compound  symmetry  system  method  remark  result  experiment
La4Te2S3  Cmce  -  r2SCAN+rVV10  -  Vzz at the Te nucleus 7.72 ×10²¹ V/m²; EFG asymmetry parameter η at the Te site 0.66  -
PX-phase lead titanium oxide  -  (100)-oriented surface, terminated by Pb (out of PbO), with O, O, O (out of PbO) and PbTi beneath, from the bulk band edges  r²SCAN  -  surface IP 5.22 eV  PbTiO3 (P4mm): surface ionisation energy 6.9 eV (valence band maximum relative to vacuum)
aluminium nitride  R3m  ε_[0001] = -1.6%, uniaxial  GGA-PBEsol  -  V/N 10.4 A^3/atom  unstrained AlN (P63mc): volume 10.43 Å³/atom (diffraction)
VCr2C  Cmcm  dilute substitutional O on the C site (O_C)  r²SCAN  with a chemical potential of -0.01 eV for the replaced atom  solution energy referenced to the solute's elemental chemical potential -0.21 eV  -
ZrF4  P21/c  holes  r2SCAN + spin-orbit coupling  The holes are so heavy that they may hop rather than move in bands, which the calculation assumes  maximum power factor divided by relaxation time at room temperature 12 ×10¹⁰ W/(m K² s); maximum power factor divided by relaxation time at 600 K 11 ×10¹⁰ W/(m K² s); maximum power factor divided by relaxation time at 900 K 10 ×10¹⁰ W/(m K² s)  -
ScMg2CBi  P4/mmm  -  r²SCAN  -  single-crystal elastic constant C11 156 GPa; single-crystal elastic constant C12 47.7 GPa; single-crystal elastic constant C13 41.2 GPa; single-crystal elastic constant C33 184 GPa; single-crystal elastic constant C44 73.8 GPa; single-crystal elastic constant C66 74.4 GPa  -
MgI2(0001) on In2Si2O7(010)  -  -  r2SCAN+rVV10 with HSE06 band edges  -  valence-band edge of MgI2 above that of In2Si2O7 0.371 eV; conduction-band edge of MgI2 above that of In2Si2O7 -0.270 eV  -
Hf3GeO8  I-42m  Al on Ge's site  r2SCAN with HSE06 band edges  -  emission linewidth at room temperature for electron capture by the 0 charge state 0.80 eV  -
Sr2GeN2  Cmce  -  r²SCAN  -  single-crystal elastic constant C11 114 GPa; single-crystal elastic constant C12 42.4 GPa; single-crystal elastic constant C13 31.2 GPa; single-crystal elastic constant C22 141 GPa; single-crystal elastic constant C23 41.7 GPa; single-crystal elastic constant C33 123 GPa  -
chalcopyrite CdSiAs2  I-42d  -  GGA-PBEsol  -  formation enthalpy -0.10 eV per atom  formation enthalpy -74.5 kJ/mol, or -0.193 eV/atom
Ce4N2Se3  C2/c  300 K  r²SCAN  -  phonon frequency below which 50% of the heat is carried 43 cm^-1; phonon frequency below which 90% of the heat is carried 116 cm^-1  -
amorphous Si0.49La0.42Ti0.09O0.971N0.546  -  -  a learned potential  -  dens. 4.624 g/cm3; total atomic number density 70.369 atoms/nm³; ⟨CN_cation⟩ 5.448  -
La3YCo2  C2/m  -  r²SCAN  -  V/N 28.7 A^3/atom  -
Hf5N2  C2/c  -  r²SCAN  -  single-crystal elastic constant C11 296 GPa; single-crystal elastic constant C12 140 GPa; single-crystal elastic constant C13 76.9 GPa; single-crystal elastic constant C22 252 GPa; single-crystal elastic constant C23 147 GPa; single-crystal elastic constant C33 294 GPa  -
YCuTe2  P3m1  -  r2SCAN+rVV10 and r2SCAN  -  single-crystal elastic constant C11 101 GPa; single-crystal elastic constant C12 39.3 GPa; single-crystal elastic constant C13 35.2 GPa; single-crystal elastic constant C33 96.5 GPa; single-crystal elastic constant C44 23.4 GPa; single-crystal elastic constant C14 8.4 GPa  -
ScSi(111) on Sc2O3(110)  -  -  r2SCAN+rVV10  this method failed a lab check: work of separation  work of separation per unit area 1.30 J/m²  -
Sc4GeTe3  Cmmm  -  PBEsol + spin-orbit coupling  -  resistivity ρ at 300 K 32.0 micro-ohm cm  -
IrTe2Cl  R3m  -  r2SCAN shifted to the HSE06 gap + spin-orbit coupling  -  theoretical onset–gap separation (E_onset − E_gap) 0.84 eV; direct optical absorption onset E_onset at 10 μm⁻¹ 1.87 eV; α_dir(589 nm) 24 per μm; ideal solar cell efficiency for a 0.5 μm thick absorber with direct absorption only 9.0 %  -
Sr2MgCrN4  Pmmn  positive charge carriers (holes)  HSE06 + spin-orbit coupling  -  maximum power factor divided by relaxation time at room temperature 14 ×10¹⁰ W/(m K² s); maximum power factor divided by relaxation time at 600 K 36 ×10¹⁰ W/(m K² s); maximum power factor divided by relaxation time at 900 K 51 ×10¹⁰ W/(m K² s)  -
SrGa2Se2S2  Cccm  -  r2SCAN+rVV10  -  single-crystal elastic constant C11 112 GPa; single-crystal elastic constant C12 20.4 GPa; single-crystal elastic constant C13 21.7 GPa; single-crystal elastic constant C22 63.8 GPa; single-crystal elastic constant C23 19.3 GPa; single-crystal elastic constant C33 65.1 GPa  -
LiIrTe2  P-3m1  -  GGA-PBEsol  -  formation enthalpy -0.51 eV per atom  -
manganese(II) telluride  P21/m  -  r2SCAN+rVV10  -  electron mass parallel to the b-axis 1.3 m_0; electron effective mass at 21° from [101] 2.4 m_0; electron effective mass at 2° from [10−1] 4.0 m_0  -
Ca6Zn5Sn  Immm  neutral C at an interstitial site (C_i), supercell of 24 atoms  GGA-PBEsol  -  D(E) averaged from about 0.4 eV below to about 0.4 eV above EF 0.514 states/eV per atom  -
RhSn2  Fm-3m  -  vdW-DF3-opt2  without LO-TO splitting  highest phonon wavenumber at q = 0 (without LO–TO splitting) 157 cm^-1  -
RbMgAcCl6  P-31c  -  r2SCAN+rVV10  -  formation energy relative to the convex hull 110 meV per atom; cohesive energy (E_coh) 4.08 eV per atom; crystallographic density Dx 3.12 g/cm3; energy of formation including the spin-orbit interaction -2.486 eV per atom  -
rutile germanium oxide  P42/mnm  germanium–oxygen divacancy (V_Ge–V_O)  PBE0  v_Ge–v_O can rearrange into a lower defect; v_Ge can rearrange into a lower defect  complex binding energy (positive = bound) for (V_Ge–V_O) (q = -1) formed from V_Ge (q = -3) + V_O (q = +2) 4.06 eV  -
Nb4Rh5Ga  Pmmm  -  r²SCAN  -  L* 82; color coordinate a* 0.00; CIELAB b* 2; C* (CIELAB color) 2  -
Fe7Cr6  R-3m  -  PBEsol+DMFT  -  largest persistent d-electron local moment in the paramagnet 0.625 Bohr magnetons; largest instantaneous d-shell magnetic moment 2.234 Bohr magnetons; quasiparticle mass enhancement 1.591  -
C6H11N2O4P  C2221  -  r2SCAN + spin-orbit coupling  -  valence-band spin splitting 1 meV; magnitude of the conduction-band spin splitting 0.00 meV  -
palladium dinitrate  P21/c  -  r2SCAN+rVV10  -  formation energy relative to the convex hull 0.0 meV per atom; cohesive energy (E_coh) 3.81 eV per atom; crystallographic density Dx 3.63 g/cm3  -
Cr2Rh2N  R-3m  -  r²SCAN  -  modulus of rigidity 133 GPa; tensile modulus 330 GPa; Poisson's ratio 0.24; crystallographic density Dx 9.34 g/cm3; bulk modulus under hydrostatic loading 212 GPa; universal anisotropy index (5G_V/GR + KV/KR − 6) 0.26  -
BaCaTa2O7  Immm  -  r²SCAN  -  formation enthalpy -3.33 eV per atom  -